DFT results

crystal; method; spin moment of Co [μB]; lab value
Heusler FeCo2Si; r2SCAN meta-GGA; 1.53; ordered moment = 1.2 μB (L2_1 full Heusler, for Co, 300 K, XMCD at L2)